Task: give the experimental result for Rb5Ti6AgSe27 (P31c, 78 atoms per cell, 153 K, diffraction).
Answer: cell volume 2120 Å³

Task: give the experimental result for SrTiO3 (Pm-3m, Z = 1, single crystal, 298 K, (110)-oriented substrate, X-ray diffraction).
Answer: cell volume 60 Å³

Q: What cell volume has been measured for Hf2S (anti-2Ha-NbS2 type, P63/mmc, Z = 2)?
A: 116 Å³.

Q: What cell volume has been measured for Cr3Ge (Pm-3n, 8 atoms per cell, powder)?
A: 99 Å³.

Q: What cell volume has been measured for BaTiO3 (cubic perovskite, Pm-3m, Z = 1, above the Curie point)?
A: 64 Å³.

Q: What cell volume has been measured for BaMnO4 (Pnma, Z = 4, diffraction)?
A: 362 Å³.

Q: What cell volume has been measured for Ba(AgGe)2 (I4/mmm, Z = 2, diffraction)?
A: 224 Å³.

Q: What cell volume has been measured for MgH2 (rutile, P42/mnm, Z = 2, 298 K)?
A: 62 Å³.

Q: What cell volume has been measured for FeSn3C8Se7N5 (P212121, 96 atoms per cell, 293 K, diffraction)?
A: 2410 Å³.

Q: What cell volume has been measured for C2H5O2N (P21, Z = 2, 294 K, diffraction)?
A: 158 Å³.

Q: What cell volume has been measured for Sm2EuBeO5 (P21/c, Z = 4, diffraction)?
A: 438 Å³.

Q: What cell volume has been measured for Ir4Ge5 (P-4c2, 36 atoms per cell)?
A: 578 Å³.

Q: What cell volume has been measured for C15H6F3NOS2 (P-1, 56 atoms per cell, 93 K, diffraction)?
A: 644 Å³.

Q: What cell volume has been measured for Na2ZnC6O10N2H10S2 (P21/c, 66 atoms per cell, 296 K, diffraction)?
A: 694 Å³.

Q: What cell volume has been measured for CdTi3C (cubic antiperovskite, Pm-3m, 5 atoms per cell)?
A: 76 Å³.

Task: give the experimental result for Rb6NaU3Si4O20F (Pnnm, Z = 2, 296 K, diffraction).
Answer: cell volume 1190 Å³

Q: What cell volume has been measured for Sc2In (P63/mmc, 6 atoms per cell, powder)?
A: 139 Å³.

Q: What cell volume has been measured for CoFeTiSn (F-43m, Z = 4, polycrystal, 295 K, powder XRD)?
A: 224 Å³.

Task: give the experimental result for BaYFe2O5 (Pmma, 18 atoms per cell, diffraction).
Answer: cell volume 232 Å³

Task: give the experimental result for CeCd3P3 (hexagonal ScAl3C3-type, P63/mmc, 14 atoms per cell, 300 K, powder X-ray diffraction).
Answer: cell volume 332 Å³

Q: What cell volume has been measured for Na4Ti5O12 (P3, 21 atoms per cell, 295 K, diffraction)?
A: 234 Å³.

Q: What cell volume has been measured for C9H8BrN3O (P-1, Z = 2, 150 K, diffraction)?
A: 480 Å³.

Q: What cell volume has been measured for Cs2HgCl4 (Pnma, Z = 4, 295 K, diffraction)?
A: 1000 Å³.

Task: give the experimental result for C (R-3m, hexagonal axes, 6 atoms per cell, powder, X-ray diffraction).
Answer: cell volume 52 Å³

Task: give the experimental result for HoIn3 (Pm-3m, 4 atoms per cell, diffraction).
Answer: cell volume 96 Å³

Q: What cell volume has been measured for Mo2NiB2 (Immm, 10 atoms per cell, powder XRD)?
A: 103 Å³.

Task: give the experimental result for Pa (tetragonal, I4/mmm, 2 atoms per cell).
Answer: cell volume 50 Å³

Q: What cell volume has been measured for CaGePt (Pnma, 12 atoms per cell, diffraction)?
A: 235 Å³.

Task: give the experimental result for RbNa2B6BrO10 (Pnma, Z = 4, 296 K, diffraction).
Answer: cell volume 1030 Å³

Task: give the experimental result for Ni11As8 (P41212, Z = 4, diffraction).
Answer: cell volume 1030 Å³

Task: give the experimental result for AlAgO2 (R-3m, hexagonal axes, Z = 3, powder).
Answer: cell volume 132 Å³

Q: What cell volume has been measured for Cr2SiO4 (Fddd, Z = 8, diffraction)?
A: 610 Å³.